First-principles data

- orthorhombic oxygen (O) [Cmme]: BEEF-vdW volume 13.3 Å³ per atom
- tetragonal uranium(IV) oxysulfide (UOS) [P4/nmm]: r²SCAN volume 16.6 Å³ per atom [expt.: volume 16.43 Å³/atom (100 K, diffraction)]
- Na2ZnF4 [Fd-3m]: r²SCAN volume 13.0 Å³ per atom
- cubic Mg$_{31}$ZnO$_{32}$ [Pm$\bar{3}$m]: r²SCAN volume 9.3 Å³ per atom
- Y3Te2S [C2/m]: r2SCAN+rVV10 volume 26.2 Å³ per atom
- InAlBP3 [Cm]: r²SCAN volume 18.7 Å³ per atom
- triclinic C$_{6}$Al$_{2}$Cl$_{10}$N$_{2}$S$_{4}$ [P$\bar{1}$], uniaxial strain ε = -2% along [001]: r2SCAN+D3(BJ) volume 21.8 Å³ per atom [expt.: unstrained C6Al2Cl10N2S4 (P-1): volume 22.63 Å³/atom (293 K, diffraction)]
- monoclinic La$_{4}$C$_{7}$ [P2$_{1}$/c]: r²SCAN volume 17.6 Å³ per atom